Calculated properties

crystal; symmetry; case; functional; result; lab value
RbYSe2; R-3m; -; HSE; theoretical smallest direct gap 3.62 eV; -
SnCaF6; R-3; -; r²SCAN; "volumetric mass density 3.32 g/cm^3; decomposition energy (negative if stable) -90 meV per atom; E_coh 4.65 eV per atom"; -
rock-salt SrS; -; -; GGA-PBEsol; "isotropic average of the lattice thermal conductivity tensor at 300 K 12.75 W/(m·K); mean phonon thermal conductivity κph at 300 K, excluding phonon-isotope scattering 12.87 W/(m·K)"; -
BaNaP; P-62m; -; r²SCANh; formation energy -1.0 eV per atom; -
CrB-type SrSi; Cmcm; -; r²SCAN; "volumetric mass density 3.47 g/cm^3; decomposition energy (negative if stable) -50 meV per atom; E_coh 3.78 eV per atom; density of states at the Fermi energy 0.28 per eV per atom"; density 3.49 g/cm³ (X-ray)
LaAcAg2Sb4; Cm; -; r²SCAN+rVV10; magnetization M 0.0 μ_B/atom; -
Ni2CuO3; P3_121; -; r²SCAN; magnetization M 0.0 μ_B/atom; -
ZnTe; F-43m; at 1 GPa; GGA-PBEsol; "C44 33.13 GPa; Poisson's ratio (Hill) 0.307; isotropic aggregate VP 3.885 km/s; polycrystalline transverse sound velocity 2.049 km/s; elastic Debye temperature θD 226.2 K"; "ZnTe (F-43m) at ambient pressure: Poisson's ratio 0.3 (isotropic average of measured elastic constants), longitudinal speed of sound 3.8 km/s (298 K); ZnTe (cubic, F-43m) at ambient pressure: C44 31.2 GPa; ZnTe (zincblende, F-43m) at ambient pressure: Debye temperature 223 K (from elastic constants, low-temperature limit)"